ML InSe on a Td-WTe2 electrode by r2SCAN+rVV10 -> unrelaxed work of separation W_sep 0.243 J m-2, sheet-to-surface distance 3.32 Å, contact work function 4.58 eV, change in E_vac after adding the 2D layer 0.0799 eV
PtGe2 (platinum digermanide) [P-1, triclinic] by r2SCAN -> Drude plasma frequency 4.41 eV, rms electron group velocity at EF 7.05 ×10⁵ m/s, bulk resistivity × electron mean free path 19.4 ×10⁻¹⁶ Ω m², ħω_p,min 3.15 eV, ħω_p (max) 5.59 eV, resistivity–mean free path product along the best axis 12.8 ×10⁻¹⁶ Ω m²
Ca4ZnAl intermetallic [P4/mmm, tetragonal] by r2SCAN -> spectral reflectance R(λ) at 450 nm 45 %, spectral reflectance R(λ) at 550 nm 69 %, spectral reflectance R(λ) at 633 nm 71 %, spectral reflectance R(λ) at 650 nm 71 %
BaZr4(PO4)6 [R-3, rhombohedral] by r2SCAN -> static εr 11.1
calcium beryllium boride CaBeB14 [Imma, orthorhombic] by r2SCAN -> m*_DOS (electrons) 0.60 m_e, effective density of states in the conduction band at 300 K 1.2e+19 per cm³, energy distance from the lowest conduction band to the next 1.32 eV, hole effective mass 0.57 m_e, DOS effective mass m*_DOS (holes) 0.93 m_e, hole effective density of states (Nv) at 300 K 2.2e+19 per cm³
cesium thallium iodide Cs2TlI3 [Immm, orthorhombic] by r2SCAN+rVV10 -> effective mass of electrons 0.56 m_e
rubidium neodymium samarium sulfide Rb2NdSmS4 [P2/m, monoclinic] by r2SCAN+rVV10 -> hole effective mass along [100] 0.66 m_e, effective hole mass parallel to b 0.67 m_e, out-of-plane hole effective mass (⊥ ab) 3.9 m_e
lanthanum zinc silicide La3Zn4Si2 [C2/m, monoclinic] by r2SCAN -> bulk modulus B0 71 GPa
amorphous Al57B35Si8 oxide by r2SCAN+rVV10 (remark: a learned potential made the glass) -> average Z*(Al) 2.80 e, average Z*(B) 2.17 e, average Z*(O) -1.69 e, average Z*(Si) 3.15 e
molybdenum chromium phosphide MoCrP2 [Imm2, orthorhombic] by r2SCAN -> average net Bader charge per Mo atom 0.79 e, average net Bader charge per Cr atom 0.94 e, average net Bader charge per P atom -0.87 e
rubidium lithium bismuth antimonide Rb4Li2BiSb [Amm2, orthorhombic], -1.5% uniaxial strain parallel to [001] by HSE12 (remark: without LO-TO splitting) -> maximum zone-center phonon frequency (no LO-TO splitting) 435 1/cm
Mg2Hg5STe6 [Cm, monoclinic] by r2SCAN -> enthalpy of formation -0.44 eV/atom
sodium tin antimonide Na8SnSb4 [Fd-3m, cubic] by r2SCAN+rVV10 -> E above hull 0.0 meV per atom, energy of cohesion 2.33 eV/atom, ρ 3.29 g/cm^3, formation energy with SOC -0.509 eV/atom
tin tungsten fluoride SnWF6 [C2/c, monoclinic] by HSE06 -> theoretical Eg 2.07 eV
Ta5Mo4Co intermetallic, thin film exposing the (110) face, thickness ~9 Å, Pt replacing the outermost Co atoms by PBEsol -> work function φ 4.77 eV
C8H28Cl8N4O2Sn [P-1, triclinic], Mössbauer hyperfine parameters of 119Sn by r2SCAN+rVV10 -> isomer shift (IS) at the Sn site relative to CaSnO3 or SnO2 0.67 mm/s, quadrupolar splitting for Sn 0.09 mm/s, Sn-site Vzz -1.05 ×10²¹ V/m², (Vxx − Vyy)/Vzz at the Sn site 0.72
Y4GaSbTe2 [P2/m, monoclinic] by r2SCAN+rVV10 -> spectral reflectance R(λ) at 450 nm 33 %, spectral reflectance R(λ) at 550 nm 33 %, spectral reflectance R(λ) at 633 nm 33 %, spectral reflectance R(λ) at 650 nm 34 %
Hf3NiPd2GaAl2 [Amm2, orthorhombic] by r2SCAN -> ε2^inter(3 eV) 15, ε2^inter(5 eV) 9.9
K3SmAs2S8 [C2/c], (110) surface, ending in half a plane of K over As by r2SCAN+rVV10 -> surface energy γ 0.45 J m-2
CrNi5 intermetallic [Cmmm, orthorhombic] by r2SCAN -> spectral reflectance R(λ) at 450 nm 63 %, spectral reflectance R(λ) at 550 nm 66 %, spectral reflectance R(λ) at 633 nm 67 %, spectral reflectance R(λ) at 650 nm 68 %
AlSiCN [Pmn21] by r2SCAN -> ρ 3.24 g/cm^3, energy relative to the most stable decomposition products 53 meV per atom, energy of cohesion 6.08 eV/atom
amorphous SrTiO3, interstitial O, mean over sites, Fermi level at the valence band's top, against O2 molecules by HSE06 (remark: this method failed its lab check; a learned potential made the glass) -> ΔEf (charge state +1) -0.91 eV, ΔEf (charge state 0) 0.43 eV, ΔEf (charge state -1) 2.94 eV, ΔEf (charge state -2) 4.45 eV
rock-salt PbSe [Fm-3m] by r2SCAN+rVV10 -> orientation-averaged linear expansion coefficient α(300 K) 20.0 10⁻⁶/K, Gruneisen constant at 300 K 2.33, thermal pressure coefficient at 300 K 3.3 MPa/K, zero-point volume expansion 0.35 % of volume, volume V at T = 300 K 29.49 Å^3/atom, density at 300 K 8.06 g/cm^3 [lab value: linear thermal expansion coefficient = 19 10⁻⁶/K (298 K), Grüneisen parameter = 1.65 (NaCl type), volume = 28.45 Å³/atom (120 K, diffraction), density = 8.3 g/cm³ (rock salt, 300 K)]
Cu2ZrTeSeS [C2/m] by r2SCAN -> K/G 2.03, compressional wave velocity 3.54 km/s, shear sound velocity 1.93 km/s, vm 2.15 km/s, Debye temp. 225 K, minimal lattice thermal conductivity (k_min) 0.51 W/m-K